Compound  Symmetry  System  expt.  Theory  Remark  Result
cubic VZr  #221  neutral zirconium vacancy (Vac_Zr), 32-atom cell  -  DFT (PBEsol)  -  electronic DOS in a window of about ±0.4 eV centered on the Fermi energy 1.238 states/eV per atom; total spin magnetic moment of the cell 0.011 Bohr magnetons; highest spin moment of any atom 1.953 Bohr magnetons
tetragonal WTaO4  #113  -  -  r2SCAN+rVV10  -  electronic DOS in a window of about ±0.4 eV centered on the Fermi energy 0.336 states/eV per atom
orthorhombic RuPtCu2Al8  #21  -0.75% biaxial strain in the (001) plane  -  DFT (PBEsol)  -  electronic DOS in a window of about ±0.4 eV centered on the Fermi energy 0.423 states/eV per atom; strain energy 1.113 meV per atom; average in-plane stress (tensile positive) -1.657 GPa
tetragonal Fe2PtPd  #123  spins ferromagnetic  -  DFT (PBE)  -  electronic DOS in a window of about ±0.4 eV centered on the Fermi energy 0.758 states/eV per atom; spin polarization near the Fermi level -52.83 %; highest spin moment of any atom 2.948 Bohr magnetons
C15 TaCo2  -  -  -  DFT (PBE)  -  electronic DOS in a window of about ±0.4 eV centered on the Fermi energy 1.436 states/eV per atom; spin polarization near the Fermi level -14.34 %; highest spin moment of any atom 0.393 Bohr magnetons
rhombohedral Sb  -  -  -  r2SCAN+D3(BJ)  doubtful  electronic DOS in a window of about ±0.4 eV centered on the Fermi energy 0.137 states/eV per atom
monoclinic WMo6CrN8  #6  +1% biaxial strain in the (001) plane  -  DFT-LDA  -  electronic DOS in a window of about ±0.4 eV centered on the Fermi energy 0.466 states/eV per atom; strain energy 4.408 meV per atom; average in-plane stress (tensile positive) 7.515 GPa
CsCl-type YTl  Pm-3m  -  -  LAK  -  electronic DOS in a window of about ±0.4 eV centered on the Fermi energy 0.575 states/eV per atom
cubic Rb  #229  -  C11 2.96 GPa (single crystal, 298 K), C12 2.5 GPa (bcc, 298 K), C44 1.71 GPa (cubic, single crystal, 170 K)  DFT (PBE)  -  electronic DOS in a window of about ±0.4 eV centered on the Fermi energy 0.913 states/eV per atom; C11 3.00 GPa; C12 2.72 GPa; C44 1.76 GPa
monoclinic WTa3O8  #8  at 6 GPa  -  rev-vdW-DF2  -  electronic DOS in a window of about ±0.4 eV centered on the Fermi energy 0.232 states/eV per atom
rocksalt InP  -  substitutional carbon impurity at the phosphorus site (C_P), 1 in 16  -  RPBE  -  electronic DOS in a window of about ±0.4 eV centered on the Fermi energy 0.403 states/eV per atom
rhombohedral CaCd  #166  -  -  r2SCAN+rVV10  -  electronic DOS in a window of about ±0.4 eV centered on the Fermi energy 0.595 states/eV per atom
Nb  -  -  plasma energy 7.91 eV (from infrared Drude fit, optical), product of resistivity and mean free path 3.72 10⁻¹⁶ Ω m² (the material constant of Mayadas et al.)  DFT (PBEsol)  -  electronic DOS in a window of about ±0.4 eV centered on the Fermi energy 1.350 states/eV per atom; ħω_p (directional average) 9.406 eV; orientation-averaged ρλ product 3.842 10⁻¹⁶ Ω m²
monoclinic TaWGeSi3  #8  -  -  DFT (PBEsol)  -  electronic DOS in a window of about ±0.4 eV centered on the Fermi energy 0.241 states/eV per atom
tetragonal LiSb  #123  -  -  DFT-LDA  doubtful  electronic DOS in a window of about ±0.4 eV centered on the Fermi energy 0.337 states/eV per atom
orthorhombic Co4HfZrSi4  #65  -  -  r2SCAN meta-GGA  -  electronic DOS in a window of about ±0.4 eV centered on the Fermi energy 0.479 states/eV per atom
tetragonal ZrNbC2  #123  -  -  DFT-LDA  -  electronic DOS in a window of about ±0.4 eV centered on the Fermi energy 0.305 states/eV per atom; mixing energy relative to ZrC and NbC in the Fm-3m structure 2.306 meV per atom
orthorhombic TaW2MoS8  #25  -1% uniaxial strain along [100]  -  r2SCAN+rVV10  -  electronic DOS in a window of about ±0.4 eV centered on the Fermi energy 0.248 states/eV per atom; strain energy 1.361 meV per atom; longitudinal stress in uniaxial tension (+) or compression (−) -2.304 GPa
Ni3Sn-type ZrNi3  -  substitutional aluminum impurity at the nickel site (Al_Ni), 1 in 18  -  DFT (PBEsol)  -  electronic DOS in a window of about ±0.4 eV centered on the Fermi energy 0.484 states/eV per atom
rocksalt ScAs  -  -  -  optB88-vdW  -  electronic DOS in a window of about ±0.4 eV centered on the Fermi energy 0.137 states/eV per atom
trigonal AlBNSb  #156  neutral boron vacancy (V_B), 36-atom cell  -  DFT-LDA  -  electronic DOS in a window of about ±0.4 eV centered on the Fermi energy 0.104 states/eV per atom
PdBi  P63/mmc  -  -  DFT (PBE)  -  electronic DOS in a window of about ±0.4 eV centered on the Fermi energy 0.509 states/eV per atom
TaWSe4  P-6m2  -  -  r2SCAN meta-GGA  -  electronic DOS in a window of about ±0.4 eV centered on the Fermi energy 0.345 states/eV per atom
orthorhombic Ru4Ir2CoNi  #59  2 + 2 superlattice  -  DFT-LDA  -  electronic DOS in a window of about ±0.4 eV centered on the Fermi energy 1.308 states/eV per atom